First-principles data

ScIr4Zn3 [Im-3m] was studied in r²SCAN, where its volume equals 14.2 Å3/atom.
Within GGA-PBE, half-Heusler titanium cobalt antimonide is found to have a volume of 17.1 Å3/atom.
LaOF [F-43m] was studied in r²SCAN (remark: with a line 83% as strong at 358 cm⁻¹), where its Raman shift of the strongest line from 120 to 400 cm⁻¹ equals 231 cm^-1.
ScNi4Be8 [I4/mmm] was studied in r²SCAN, where its root mean square Fermi velocity equals 5.00 10⁵ m/s and its plasma energy ratio max(ħω_p)/min(ħω_p) equals 1.22.
In the lab, unstrained KMgF3 (Pm-3m) shows a volume of 12.70 Å³/atom (diffraction). Within PET-OMAD-S (machine-learned potential), parascandolaite (potassium magnesium fluoride) (under biaxial strain of +1.6% in the (001) plane) is found to have a volume of 13.0 Å3/atom.
cesium thiocyanate [Pnma] was studied in r²SCAN, where its high-frequency dielectric constant ε∞ (r2SCAN) equals 2.80.
NaRh2GeAs [Pnma] was studied in GGA-PBEsol, where its volume equals 17.4 Å3/atom.
Within DFT-LDA, AlB3As4 [P-43m] (under biaxial strain of -4.5% in the (001) plane) is found to have a harmonic mean of the directional hole effective masses of 0.239 m_0.